r²SCAN+rVV10 run on MgWMo2Se6 (C2/m) finished: magnetization M = 0.00 μB/atom
DFT-r2SCAN run on Co3PtN (Pm-3m), +2% biaxial strain in the (001) plane finished: magnetization M = 1.13 μB/atom
DFT-r2SCAN run on Ti6Ni5Cu (P-1) finished: magnetization M = 0.00 μB/atom
DFT-r2SCAN run on Ca4Ni (Ibam) finished: magnetization M = 0.01 μB/atom
DFT-r2SCAN run on AgCu2SiF8 (P-1) finished: magnetization M = 0.08 μB/atom
DFT-r2SCAN run on Ti4VSi3 (P-31m) (remark: the magnetic order is undecided) finished: magnetization M = 0.03 μB/atom
PBEsol+SOC run on CeSi (Pnma), ε_[010] = -1.6%, uniaxial finished: magnetization M = 0.22 μB/atom; vs experiment: unstrained CeSi (orthorhombic FeB-type, Pnma): saturation moment per atom = 0.875 μB (single crystal)
DFT-r2SCAN run on ZrCoB4 (Pbam) finished: magnetization M = 0.00 μB/atom
DFT-r2SCAN run on Co2Pd9Pt (P4/mmm) finished: magnetization M = 0.62 μB/atom
DFT-r2SCAN run on Tl2PdF4 (I4/mmm) finished: magnetization M = 0.00 μB/atom
DFT-r2SCAN run on LuPd2Au2 (Cmmm) finished: magnetization M = 0.00 μB/atom
DFT-r2SCAN run on La4GeSi3 (Pmm2) finished: magnetization M = 0.00 μB/atom